formula; space group; system; theory; remark; result; measured
Bi₃RbO₄Cl₂; Amm2; -; r2SCAN; -; energy separation ΔE to the next valence band 0.02 eV; -
2H-WSe₂; -; -; r2SCAN+rVV10; -; "modulus of elasticity in shear 38 GPa; Young's modulus 92 GPa"; WSe2 (P63/mmc): Young's modulus = 258.6 GPa (monolayer)
PdNa₂H₂; I4/mmm; -; r2SCAN; -; "NN Pd–H separation 1.69 Å; NN Na–H separation 2.37 Å"; -
TlAsF₆; R3̄; -; r2SCAN; -; "K/G 2.50; longitudinal speed of sound 2.40 km/s; sound velocity vT (shear mode) 1.22 km/s; Debye-averaged speed of sound 1.37 km/s; characteristic Debye temperature Θ 165 K; κph,min 0.44 W m-1 K-1"; -
V₃Ti₂C₄; C2/m; -; GFN1-xTB (tight binding); -; softest optical mode frequency at q = 0 (negative if unstable) 166.5 1/cm; -
Mg₀.₁₂₅Ni₀.₈₇₅TiO₃; R3̄; random substitutional alloy; r2SCAN+U; -; "enthalpic interaction parameter -0.025 eV per shared site; calculated density 4.92 g cm⁻³; excess volume relative to Vegard's law 0.0 %"; -
TaCa₂Na₃O₆(0 0 1); Fddd; 4.9 Å thick; HSEsol; -; calculated direct band gap 3.379 eV; -
Nb2Ni9Ga; P4/mmm; -; r2SCAN; -; "number of electrons in occupied 4d states per Nb atom 4.4; centroid of the occupied Nb 4d PDOS (EF = 0) -4.00 eV; number of electrons in occupied 3d states per Ni atom 8.8; centroid of the occupied Ni 3d PDOS (EF = 0) -2.65 eV; number of electrons in occupied 4s states per Ga atom 1.3; centroid of the occupied Ga 4s PDOS (EF = 0) -7.89 eV"; -
CdP₂; P3̄m1; -; r2SCAN+D4; -; "calculated density 4.45 g cm⁻³; formation energy ΔEcp relative to the most competing phases 303 meV/atom; electronic DOS g(EF) 0.16 per eV per atom"; CdP2 (α, Pna21): density = 4.19 g/cm³ (single crystal, directly measured density)
CdNaKSe₂; I4̄m2; -; LDA; -; "second-order elastic constant C13 17.15 GPa; second-order elastic constant C33 56.47 GPa; second-order elastic constant C44 3.44 GPa; Poisson's ratio (Hill) 0.355"; -
Ca2Fe2O5; Pnma; at 600 K; r2SCAN+U; -; "lattice thermal conductivity 2.2 W m-1 K-1; lattice thermal conductivity κl in the absence of isotopic disorder 2.2 W m-1 K-1; lattice thermal conductivity at a crystallite size of 100 nm 2.0 W m-1 K-1; thermal diffusivity α (lattice only) 0.71 mm²/s; volumetric specific heat at constant volume 3.13 MJ/(m³ K); heat-capacity-weighted anharmonic linewidth-to-frequency ratio in percent 7.6"; -
Sc₂S₃; P3̄m1; -; r2SCAN+rVV10; without LO-TO splitting; highest Γ-point phonon frequency 370 1/cm; -
Pt₂MgB; P6₂22; -; r2SCAN; -; "elastic modulus c11 188 GPa; elastic modulus c12 139 GPa; elastic modulus c13 163 GPa; elastic modulus c33 213 GPa; elastic modulus c44 24.8 GPa"; -
Mo₂S₂SeTe; Pm; isolated sheet, layer count 4; r2SCAN+D3(BJ); doubtful; vacuum work function 3.8 eV; -
α-Si₃N₄; -; +6.75% shear deformation between [0001] and [112̄0]; r2SCAN; -; calculated direct band gap 5.151 eV; unstrained Si3N4 (P31c): optical gap = 5.6 eV (powder, diffuse reflectance edge)
yuanjiangite (SnAu); -; -; r2SCAN; -; softest optical mode frequency at q = 0 (negative if unstable) 48.78 1/cm; -
pyrochlore Ru₂Pr₂O₇; -; -; r2SCAN; -; formation energy -2.3 eV/atom; -
C₄H₅O₄NS; P1̄; -; r2SCAN+rVV10; -; "magnitude of the S quadrupole coupling constant 11.5 MHz; highest-frequency S NQR line 6.61 MHz"; -
Cd5(BO3)3Cl; Cm; -; r2SCAN; -; "K/G 3.52; longitudinal speed of sound 5.16 km/s; sound velocity vT (shear mode) 2.34 km/s; Debye-averaged speed of sound 2.64 km/s; characteristic Debye temperature Θ 338 K; κph,min 1.0 W m-1 K-1"; -
C₇H₁₀FO₇PS; P1̄; -; r2SCAN + SOC; -; SOC-corrected r2SCAN band gap 4.61 eV; -
AuAgLa₂; Pm; -; r2SCAN; -; "CIELAB lightness 80; a* value 3; CIE b* 16; chroma C* 17"; -
Ga₂LaCaSi₂; P3̄m1; -; r2SCAN; -; "calculated density 4.691 g cm⁻³; average nearest-neighbor distance ⟨dNN⟩ 2.654 Å; average nearest-neighbor distance around Ga (CN = 3) 2.402 Å"; -
delta-SrSiO₃; -; -; r2SCAN; -; "Fröhlich polaron binding energy Ep (hole) 492 meV; electron Fröhlich polaron binding energy 149 meV"; -
Al₂Cu₂Te₃S; C2; N_Te defect, 4c (0.25, 0.72, 0.76); HSE06; -; "E(0/-) - E_VBM 0.06 eV; E_CBM - E(0/-) 2.00 eV"; -